According to rVV10, B2 ScCu in Pm-3m has a density of states within about 0.2 eV of the Fermi energy of 0.716 states/eV per atom, a mean Fermi speed of 4.663 10⁵ m/s, a ħω_p (directional average) of 5.016 eV and a mean ρ$_{0}$ × λ over crystal directions of 9.923 10⁻¹⁶ Ω m².

According to WC, the (100) surface of CoNiSi4 in C2/m (12.3 Å film) has a density of states within about 0.2 eV of the Fermi energy of 0.262 states/eV per atom.

According to PW91, Nb$_{3}$Ag in Pm$\bar{3}$m (at the lattice parameters of W$_{3}$Ag) has a density of states within about 0.2 eV of the Fermi energy of 1.103 states/eV per atom and a mean Fermi speed of 4.442 10⁵ m/s.

According to PBEsol, B2 TiRu in Pm-3m has a density of states within about 0.2 eV of the Fermi energy of 0.254 states/eV per atom, a mean Fermi speed of 7.363 10⁵ m/s, a Hill-averaged shear modulus G$_{H}$ of 116.8 GPa, an E$_{VRH}$ of 300.5 GPa, an elastic constant C$_{11}$ of 450.3 GPa and an elastic constant C$_{12}$ of 126.4 GPa.

At the PBE level, B2 W$_{0.5}$Mo$_{0.5}$ in Pm$\bar{3}$m shows a density of states within about 0.2 eV of the Fermi energy of 0.542 states/eV per atom, a ħω_p (directional average) of 7.373 eV and a mean ρ$_{0}$ × λ over crystal directions of 7.280 10⁻¹⁶ Ω m².

At the PBEsol level, TaW$_{2}$CN$_{2}$ in P$\bar{6}$m2 (at the lattice parameters of TaNb$_{2}$CN$_{2}$) shows a density of states within about 0.2 eV of the Fermi energy of 0.322 states/eV per atom, a ħω_p (directional average) of 4.452 eV, an intraband plasma frequency ω$_{p}$ (E ∥ ab) of 4.516 eV, a mean ρ$_{0}$ × λ over crystal directions of 12.83 10⁻¹⁶ Ω m² and a ρλ perpendicular to the c-axis of 12.55 10⁻¹⁶ Ω m².

According to optB88-vdW, the (10$\bar{1}$0) surface plane of Mn$_{3}$FeTe$_{4}$ in P$\bar{3}$m1 (film thickness 7.1 Å) has a density of states within about 0.2 eV of the Fermi energy of 0.813 states/eV per atom, a spin polarization P close to the Fermi level of 1.75 % and a maximum spin magnetic moment on a single atom of 3.757 μB.

Experimentally, Al (Fm-3m) has a plasma energy of 15.2 eV (from fit of measured dielectric function to free-electron model, optical) and a product of resistivity and mean free path of 7.6 10⁻¹⁶ Ω m² (single crystal, by Fuchs' model, residual resistivity against thickness). At the PBE+D3(BJ) level, fcc aluminum shows a density of states within about 0.2 eV of the Fermi energy of 0.397 states/eV per atom, a mean Fermi speed of 14.26 10⁵ m/s, a ħω_p (directional average) of 12.36 eV and a mean ρ$_{0}$ × λ over crystal directions of 5.122 10⁻¹⁶ Ω m².

According to rVV10, WVN$_{2}$ in P$\bar{6}$m2 has a density of states within about 0.2 eV of the Fermi energy of 0.527 states/eV per atom and a mean Fermi speed of 4.104 10⁵ m/s.

At the PBE level, TaNbC2 in P-6m2 shows a density of states within about 0.2 eV of the Fermi energy of 0.801 states/eV per atom and a mean Fermi speed of 3.580 10⁵ m/s.

According to PBE, NaTl-type lithium aluminide (biaxially strained by +2% in the (001) plane, cell otherwise fixed) has a density of states within about 0.2 eV of the Fermi energy of 0.183 states/eV per atom, a mean Fermi speed of 5.705 10⁵ m/s, a ħω_p (directional average) of 3.051 eV, an intraband plasma frequency ω$_{p}$ (E ∥ ab) of 3.189 eV, a Drude plasma energy ħω_p along the c axis of 2.756 eV and a mean ρ$_{0}$ × λ over crystal directions of 32.52 10⁻¹⁶ Ω m².

In the lab, LaH2 (Fm-3m) shows a plasma energy of 3.88 eV (film, ellipsometry). At the PBEsol level, cubic lanthanum dihydride (biaxially strained by +1% in the (001) plane, cell otherwise fixed) shows a density of states within about 0.2 eV of the Fermi energy of 0.324 states/eV per atom, a mean Fermi speed of 4.996 10⁵ m/s, a ħω_p (directional average) of 3.877 eV, an intraband plasma frequency ω$_{p}$ (E ∥ ab) of 3.857 eV, a Drude plasma energy ħω_p along the c axis of 3.918 eV and a mean ρ$_{0}$ × λ over crystal directions of 17.06 10⁻¹⁶ Ω m².

At the PBEsol level, a (010) film of TaNb (about 14 Å thick ({110} on the underlying cubic axes), with Ti for the outermost Nb) shows a density of states within about 0.2 eV of the Fermi energy of 1.523 states/eV per atom.

As measured, ZrN (Fm-3m) has a plasma energy of 8.07 eV (at room temperature, by spectroscopic ellipsometry, on an epitaxial film). According to r2SCAN, rocksalt zirconium nitride has a density of states within about 0.2 eV of the Fermi energy of 0.323 states/eV per atom, a mean Fermi speed of 10.50 10⁵ m/s, a ħω_p (directional average) of 8.926 eV and a mean ρ$_{0}$ × λ over crystal directions of 6.658 10⁻¹⁶ Ω m².

According to MS2, AuCuIn in F$\bar{4}$3m has a density of states within about 0.2 eV of the Fermi energy of 0.399 states/eV per atom and a mean Fermi speed of 10.97 10⁵ m/s.

At the PBEsol level, HfZrCN in P3m1 shows a density of states within about 0.2 eV of the Fermi energy of 0.316 states/eV per atom, a mean Fermi speed of 5.115 10⁵ m/s, a Hill-averaged shear modulus G$_{H}$ of 155.6 GPa, an E$_{VRH}$ of 386.4 GPa, an elastic constant C$_{11}$ of 479.0 GPa and an elastic constant C$_{12}$ of 153.9 GPa.

According to PBE, NaTl-type LiZn has a density of states within about 0.2 eV of the Fermi energy of 0.316 states/eV per atom and a mean Fermi speed of 9.939 10⁵ m/s.

According to PBEsol+SOC, WZrTi$_{2}$N$_{2}$ in Amm2 (at the lattice parameters of HfZrTi$_{2}$N$_{2}$) has a density of states within about 0.2 eV of the Fermi energy of 0.593 states/eV per atom.

At the r2SCAN level, LiPtAl2 in Fm-3m (on the lattice of LiPtGa2) shows a density of states within about 0.2 eV of the Fermi energy of 0.230 states/eV per atom and a mean Fermi speed of 10.50 10⁵ m/s.

At the LDA level, NiCu2Al in F-43m shows a density of states within about 0.2 eV of the Fermi energy of 0.390 states/eV per atom and a mean Fermi speed of 8.320 10⁵ m/s.

According to PBEsol, antiperovskite Ni$_{3}$CdN (ε$_{biax}$ = +1% in the (001) plane) has a density of states within about 0.2 eV of the Fermi energy of 0.656 states/eV per atom, a ħω_p (directional average) of 3.365 eV, an intraband plasma frequency ω$_{p}$ (E ∥ ab) of 3.342 eV, a Drude plasma energy ħω_p along the c axis of 3.409 eV, a mean ρ$_{0}$ × λ over crystal directions of 13.88 10⁻¹⁶ Ω m² and a ρλ perpendicular to the c-axis of 14.23 10⁻¹⁶ Ω m².

According to LDA, Ti$_{3}$NbCN$_{3}$ in P4mm has a density of states within about 0.2 eV of the Fermi energy of 0.397 states/eV per atom.

According to AM05, InGaNAs in Pmm2 has a density of states within about 0.2 eV of the Fermi energy of 0.231 states/eV per atom, a mean Fermi speed of 5.258 10⁵ m/s, a ħω_p (directional average) of 3.220 eV and a mean ρ$_{0}$ × λ over crystal directions of 28.20 10⁻¹⁶ Ω m².

According to WC, breithauptite (nickel antimonide) (+1.5% uniaxial deformation along [0001]) has a density of states within about 0.2 eV of the Fermi energy of 0.487 states/eV per atom and a mean Fermi speed of 6.350 10⁵ m/s.